First-principles data

- LaSbF8 [P21/m, no. 11]: r2SCAN calculated least direct gap 5.07 eV, calculated band gap with spin-orbit coupling 5.07 eV
- Rb2PdBr3F [Amm2, no. 38]: r2SCAN+rVV10 calculated least direct gap 1.37 eV
- PmP3O9 [Cc, no. 9]: HSE06 (remark: 4f levels left out) calculated least direct gap 7.57 eV
- KBiCrCl6 [C2/c, no. 15]: HSE06 calculated least direct gap 3.17 eV, calculated band gap with spin-orbit coupling 2.94 eV
- RbTl3Br8 [C2/m, no. 12]: HSE06 calculated least direct gap 2.73 eV, calculated band gap with spin-orbit coupling 2.68 eV, calculated least direct gap with spin-orbit coupling 2.69 eV
- YZnAsO [P4/nmm, no. 129]: HSE06 calculated least direct gap 1.81 eV, calculated band gap with spin-orbit coupling 1.72 eV [experiment: band gap 1.9 eV (optical)]
- IrH7F12 [C2/m, no. 12]: HSE06 calculated least direct gap 2.04 eV